Calculated properties

Rb2NaAl2P3O12 [P21/c] | DFT-r2SCAN | mean Bader charge on rubidium atoms 0.90 e | mean Bader charge on sodium atoms 0.89 e | mean Bader charge on aluminum atoms 2.60 e | mean Bader charge on phosphorus atoms 3.89 e | mean Bader charge on oxygen atoms -1.63 e
rubidium calcium manganese fluoride (Rb2CaMnF6) [Fm-3m] | r2SCAN+U | root-mean-square displacement of Rb along one axis at 298 K 0.134 Å | root-mean-square displacement of Ca along one axis at 298 K 0.083 Å | root-mean-square displacement of Mn along one axis at 298 K 0.083 Å | root-mean-square displacement of F along one axis at 298 K 0.155 Å
Li4InAsO6 [C2], In on As's site | r2SCAN with HSE06 band edges | zero-phonon transition energy for electron capture by the q = -1 defect 3.29 eV | Franck–Condon relaxation energy on electron trapping by the -1 charge state 1.32 eV | mean phonon energy Eph for capture of an electron by the -1 charge state 60 meV | lower bound on the Huang–Rhys factor S for electron capture in charge state -1 22.1 | classical activation energy for non-radiative electron capture by a centre of charge -1 0.74 eV | PL peak position for radiative electron capture by the -1 charge state 1.97 eV
Y3CoNi2 intermetallic [P4/mmm] | MACE-MPA-0 (machine-learned potential) | Voigt–Reuss–Hill shear modulus 34.86 GPa | polycrystalline Young's modulus (Hill) 91.72 GPa | elastic tensor component C11 146.6 GPa | elastic tensor component C12 48.78 GPa | elastic tensor component C13 49.99 GPa | elastic tensor component C33 154.7 GPa
yttrium zirconium nickel boride (YZrNi8B2) [P6/mmm], pH: 7 | a Pourbaix diagram (r2SCAN, with tabulated energies of ions and oxides) | Gibbs free energy relative to the stable Pourbaix phases at 1.23 V and pH 7 4.03 eV/atom | fraction of atoms, not counting oxygen and hydrogen, that pass into solution or the gas phase at pH 7 and a potential of 1.23 V 92 % | PBR based on oxygen-containing solid products (pH 7, 1.23 V) 0.2
silver bismuth indium sulfide (Ag2BiInS4) [Pmn21] | r2SCAN+rVV10 | electron mass parallel to the c-axis 0.38 m_0 | effective mass of electrons along the crystallographic a axis 0.49 m_0 | b-axis electron effective mass 0.64 m_0
orthorhombic germanium(II) sulfide [Pnma] | r2SCAN+D4 | rigidity modulus 24.8 GPa | Young's modulus 58.4 GPa
BaSn3 [P63/mmc] | DFT-r2SCAN | main component Vzz of the EFG tensor at Ba 1.97 ×10²¹ V/m² | quadrupole asymmetry parameter for barium 0.00 | Ba quadrupolar coupling magnitude 11.2 MHz | highest ν_NQR(Ba) 5.62 MHz | main component Vzz of the EFG tensor at Sn 7.81 ×10²¹ V/m² | quadrupole asymmetry parameter for tin 0.16
magnesium nickel germanide (MgNiGe) [Pnma], (001)-oriented surface, Mg-terminated, with Ge beneath | DFT-r2SCAN | scalar surface stress ½ Tr f (positive if tensile) 1.0 N/m
erbium rhodium boride (Er3RhB4) [P-6m2] | DFT-r2SCAN | rigidity modulus 97 GPa | Young's modulus 238 GPa
CrYTeO6 [P-31c] | r2SCAN+U | main component Vzz of the EFG tensor at Te 3.05 ×10²¹ V/m² | quadrupole asymmetry parameter for tellurium 0.04 | main component Vzz of the EFG tensor at O 9.73 ×10²¹ V/m² | quadrupole asymmetry parameter for oxygen 0.72 | O quadrupolar coupling magnitude 6.02 MHz | highest ν_NQR(O) 1.67 MHz
tantalum technetium sulfide (TaTcS4) [Pm] | r2SCAN+rVV10 | theoretical band gap Eg 0.5 eV
CrSe3O8H [Pnma] | r2SCAN+U | energy above the hull (EAH) 8 meV atom⁻¹ | crystal density 3.66 g/cc
bismuth molybdenum oxide (Bi10Mo3O24) [C2] | GW (G0W0 from r2SCAN) | theoretical min. direct gap 4.26 eV | Z_VBM 0.76 | renormalisation factor Z at the conduction-band minimum 0.79 | theoretical Eg^SOC 4.13 eV | theoretical SOC-corrected minimum direct gap 4.14 eV
calcium arsenide (Ca2As) [I4/mmm] | r2SCAN+rVV10 (remark: may be too low, without LO-TO splitting) | largest phonon frequency in the Brillouin zone 280 cm-1
HfZrO4 (hafnium zirconate) [Cmmm] | DFT-HSE06 | K0 226 GPa